formula  symmetry  functional  remark  result  experiment
SrMnF₆  R-3m  r²SCAN  -  largest atomic moment 2.43 μB; magnetisation 0.00 T; lead of parallel spins over the best other order -1 meV per magnetic atom  -
LiMnWF₆  P-42₁m  r2SCAN+U  -  largest atomic moment 4.21 μB; magnetisation 0.00 T; lead of parallel spins over the best other order -6 meV per magnetic atom  -
SrLaFeTcO6  P21  r²SCAN  -  largest atomic moment 3.77 μB; magnetisation 0.00 T; lead of parallel spins over the best other order -166.5 meV per magnetic atom  -
AgMn₂Se₃  Cc  r2SCAN+rVV10  -  largest atomic moment 4.13 μB; magnetisation 0.71 T; size of the spin polarisation at Fermi level 100 %; lead of parallel spins over the best other order 34 meV per magnetic atom  -
CoThI₆  P-1  r2SCAN+U+rVV10  -  largest atomic moment 2.64 μB; magnetisation 0.00 T; lead of parallel spins over the best other order -1 meV per magnetic atom  -
Na₂Li₃Mn₃O₈  P-4  r2SCAN+U  the magnetic order is undecided  largest atomic moment 3.17 μB; magnetisation 0.14 T; lead of parallel spins over the best other order -24 meV per magnetic atom  -
UPt₂GaGe  Cmme  r²SCAN  -  largest atomic moment 2.52 μB; magnetisation 0.00 T; size of the spin polarisation at Fermi level 0.0 %; lead of parallel spins over the best other order -5 meV per magnetic atom  -
Cs₂CdVBr₆  Fm-3m  r2SCAN+U+rVV10  -  largest atomic moment 2.60 μB; magnetisation 0.00 T; lead of parallel spins over the best other order -2 meV per magnetic atom  -
GdPd₂Pb  Fm-3m  GGA-PBE  -  largest atomic moment 6.96 μB; magnetisation 0.00 T; size of the spin polarisation at Fermi level 0.0 %; lead of parallel spins over the best other order -2 meV per magnetic atom  -
CoPa₂O₆  Pbcn  r2SCAN+U  the magnetic order is undecided  largest atomic moment 2.59 μB; magnetisation 0.00 T; lead of parallel spins over the best other order -1 meV per magnetic atom  -
GdNi₃  R-3m  GGA-PBE  -  largest atomic moment 6.97 μB; magnetisation 1.35 T; size of the spin polarisation at Fermi level 43 %; lead of parallel spins over the best other order 5 meV per magnetic atom  net moment = 1.64 μB/atom (roughly)
Fe₁₅MoO₂₄  P3m1  r2SCAN+U  -  largest atomic moment 3.94 μB  -